{"formula": "Zr6CuSb2", "sg": "P-62m", "xc": "DFT (r2SCAN)", "number of electrons in occupied 5p states per Sb atom": 3.6, "occupied Sb 5p band center relative to the Fermi level [eV]": -3.54}
{"formula": "α-V2O5", "sg": "Pmmn", "xc": "DFT (PBE)", "unit-cell edge length a [angstrom]": 3.567, "b lattice parameter [angstrom]": 11.511, "c lattice constant [angstrom]": 4.914, "measured": "a = 11.493, b = 3.562, c = 4.369 Å (powder X-ray diffraction, on the paper's own axes)"}
{"formula": "ZrSc5C3", "sg": "Cm", "xc": "PET-OMat-S (machine-learned potential)", "B0 [GPa]": 79}
{"formula": "TiNbMoAl", "sg": "F-43m", "xc": "DFT (r2SCAN)", "number of electrons in occupied 3p states per Al atom": 2.4, "occupied Al 3p band center relative to the Fermi level [eV]": -2.68}
{"formula": "A15 V3Ir", "xc": "DFT (r2SCAN)", "orbital-resolved DOS at EF for V 3d (eV⁻¹ per V atom)": 0.47, "orbital-resolved DOS at EF for Ir 5d (eV⁻¹ per Ir atom)": 0.18}
{"formula": "HfPd5In4", "sg": "P4/mmm", "xc": "DFT (r2SCAN)", "imaginary part of the interband dielectric function at 3 eV": 9.9, "imaginary part of the interband dielectric function at 5 eV": 9.0}
{"formula": "Au3SnP7", "sg": "P21/m", "xc": "r2SCAN+SOC", "remark": "The undoped crystal's own electrons and holes change the coefficient by 10 μV/K or more up to 10¹⁹ per cm³ at 300 K, up to 10²⁰ at 600 K and up to 10²⁰ at 900 K, and the second set's often at heavier doping and lower temperature too. Those values, of which some even have their sign reversed, hang on the gap, and on giving electrons and holes the same relaxation time. r2SCAN usually makes a gap too narrow. HSE06 gives these bands a gap of 0.47 eV", "300 K undoped thermopower along the axis of third-highest σ [μV K⁻¹]": 287, "600 K undoped thermopower along the axis of third-highest σ [μV K⁻¹]": 175, "900 K undoped thermopower along the axis of third-highest σ [μV K⁻¹]": 111}
{"formula": "LiCaMnF6", "sg": "C2/c", "xc": "r2SCAN+U", "electron effective mass at 28° from the normal to the bc plane [mₑ]": 14, "[10−1]-direction electron mass [mₑ]": 38}
{"formula": "AgBiVO5", "sg": "P-1", "xc": "DFT (r2SCAN)", "modulus of rigidity [GPa]": 25.0, "modulus of elasticity [GPa]": 65.6, "Poisson's ratio ν": 0.31, "density ρ [g cm⁻³]": 6.40, "hydrostatic bulk modulus [GPa]": 56.5, "universal elastic anisotropy index": 1.8}
{"formula": "Mg0.25Cu0.75WO4", "sg": "P2/c", "case": "random alloy", "xc": "DFT (r2SCAN)", "remark": "The cell didn't keep the structure that is given, since it was strained by 6%, so its values are those of a distorted form", "alloy mixing energy E_mix [meV/atom]": 6.5, "alloy interaction parameter [eV per shared site]": 0.209, "density ρ [g cm⁻³]": 7.58}
{"formula": "Mg14FeSn", "sg": "Amm2", "xc": "DFT (r2SCAN)", "formation enthalpy [eV per atom]": 0.1}
{"formula": "3R beta-CuSCN", "sg": "R3m", "xc": "DFT (r2SCAN)", "formation enthalpy [eV per atom]": 0.1}
{"formula": "Cr5SiB2", "sg": "I4/mcm", "xc": "r2SCAN+SOC", "magnetic anisotropy constant K [MJ/m³]": -0.74, "magnetocrystalline anisotropy energy [meV per magnetic atom]": -0.077}
{"formula": "barium hexafluorostannate (10-10)/gadolinium niobate (010) junction", "xc": "r2SCAN+rVV10", "separation work [J/m2]": 0.697, "minimum distance across the interface d_min [angstrom]": 2.09, "interface dipole [eV]": -0.0111}
{"formula": "SbPO4", "sg": "P21/m", "case": "sulfur substitutional on oxygen, Wyckoff site 2e at 0.39, 0.25, 0.55, growth conditions giving the lowest defect formation energy", "xc": "r2SCAN+rVV10 with HSE06 band edges", "remark": "further charges may be stable", "energy of formation for net charge +1 with the electron chemical potential at the VBM [eV]": -0.08, "energy of formation for net charge 0 with the electron chemical potential at the VBM [eV]": 1.00}
{"formula": "rhombohedral GdOF", "xc": "DFT (r2SCAN)", "EFG Vzz (Gd) [×10²¹ V/m²]": 2.45, "EFG asymmetry parameter η at the Gd site": 0.00, "Gd quadrupolar coupling constant CQ (absolute value) [MHz]": 75.3, "frequency of the uppermost Gd NQR line [MHz]": 37.7, "EFG Vzz (O) [×10²¹ V/m²]": -0.50, "EFG asymmetry parameter η at the O site": 0.00}
{"formula": "ordered Sc0.125Ga0.875N", "sg": "Cm", "xc": "DFT (r2SCAN)", "remark": "signs depend on the cell's orientation", "linear electro-optic coefficient r42 [pm/V]": -0.69, "linear electro-optic coefficient r23 [pm/V]": -0.69, "linear electro-optic coefficient r33 [pm/V]": 0.67, "linear electro-optic coefficient r53 [pm/V]": 0.40, "linear electro-optic coefficient r62 [pm/V]": 0.36, "linear electro-optic coefficient r31 [pm/V]": 0.28}
{"formula": "SrMnIrAs2", "sg": "F222", "case": "uniaxial strain ∥ [001]: +1.6%", "xc": "DFT (PBEsol)", "electronic density of states near the Fermi level (within about 0.4 eV) [states/eV per atom]": 0.525, "maximum local spin moment [μB]": 2.487, "strain energy Es [meV/atom]": 0.625, "uniaxial stress (tension positive) [GPa]": 0.726}
{"formula": "La2CoCuO6", "sg": "R-3", "case": "neutral native oxygen interstitial, 40 atoms/cell", "xc": "HSEsol", "cell spin magnetic moment [μB]": 8, "maximum local spin moment [μB]": 1.006}
{"formula": "LaCu10In", "sg": "Pmmm", "case": "neutral copper monovacancy (site 4 of 5), 24 atoms/cell", "xc": "optPBE-vdW", "electronic density of states near the Fermi level (within about 0.4 eV) [states/eV per atom]": 0.418}
{"formula": "ScCo2Al", "sg": "Pmma", "xc": "DFT (r2SCAN)", "plasma frequency ωp [eV]": 3.27, "rms band velocity at the Fermi level [×10⁵ m/s]": 3.05, "ρ0λ product [×10⁻¹⁶ Ω m²]": 16.4, "lowest free-carrier plasma energy [eV]": 2.51, "max. plasma freq. [eV]": 3.90, "figure of merit ρλ along the optimal transport axis [×10⁻¹⁶ Ω m²]": 13.5}
{"formula": "HfMoSi", "sg": "Fmmm", "xc": "hybrid DFT (HSE06)", "formation enthalpy [eV per atom]": -0.5}
{"formula": "Hf3O3N2", "sg": "Cm", "case": "C on N's site, site 2a at 0.62 0 0.69", "xc": "hybrid DFT (HSE06)", "remark": "further charges may be stable", "ε(+3/-1) − Ev [eV]": 1.58, "Ec − ε(+3/-1) [eV]": 2.85}
{"formula": "YTaCo2Sb2", "sg": "Pmn21", "case": "recoil-free γ-ray resonance absorption by antimony-121", "xc": "DFT (r2SCAN)", "mean IS (vs. InSb) [mm/s]": 2.71}
{"formula": "NaBaP3O6N3H3", "sg": "C2/m", "xc": "DFT (r2SCAN)", "b-axis hole effective mass [mₑ]": 2.0, "hole effective mass mh* at 2° from [100] [mₑ]": 2.4}
{"formula": "InP", "case": "pair made of an interstitial hydrogen atom and an oxygen substitutional on phosphorus", "xc": "hybrid DFT (HSE06)", "remark": "O_P–H_i(0) has rearranged away from the named sites", "magnetic moment (q = 0) [μB]": 0}
{"formula": "Hf3Fe8Ge", "sg": "R3m", "xc": "DFT (r2SCAN)", "distance between nearest iron atoms [angstrom]": 2.44, "nearest-neighbour Fe–Ge distance [angstrom]": 2.81, "nearest-neighbour Hf–Fe distance [angstrom]": 2.83}
{"formula": "Mg3SnTe4", "sg": "P2/c", "case": "300 K", "xc": "r2SCAN+rVV10", "phonon thermal conductivity in the a direction inside one 100 nm grain [W/(m·K)]": 1.1, "intragrain lattice thermal conductivity along b for a grain size of 100 nm [W/(m·K)]": 1.0, "grain-interior phonon thermal conductivity parallel to c at 100 nm grain size [W/(m·K)]": 1.1}
{"formula": "Ba2AuP", "sg": "R-3m", "xc": "r2SCAN+rVV10", "Pugh ratio (K/G)": 1.92, "P-wave velocity VP [km s⁻¹]": 2.97, "sound velocity vT (shear mode) [km s⁻¹]": 1.65, "average sound velocity [km s⁻¹]": 1.83, "Debye temp. [K]": 166, "minimum lattice contribution to the thermal conductivity [W/(m·K)]": 0.32}
{"formula": "ilmenite-structured magnesium titanate (0001) with a platinum(001) overlayer", "xc": "r2SCAN+rVV10", "remark": "this method failed a lab check: a work of adhesion's change between two substrates", "ideal work of separation (W_sep) [J/m2]": 1.05, "work of adhesion Wad (at most 2γ_metal) [J/m2]": 1.05, "θc [deg]": 126}
{"formula": "RbKSnSe3", "sg": "P-1", "xc": "r2SCAN+rVV10", "formation enthalpy [eV per atom]": -1.1}
{"formula": "Ba4Bi3InO12", "sg": "Im-3m", "xc": "DFT (r2SCAN)", "number of electrons in occupied 5s states per In atom": 0.5, "occupied In 5s band center relative to the Fermi level [eV]": -6.12, "number of electrons in occupied 5p states per In atom": 0.7, "occupied In 5p band center relative to the Fermi level [eV]": -4.38, "number of electrons in occupied 2p states per O atom": 5.1, "occupied O 2p band center relative to the Fermi level [eV]": -3.37}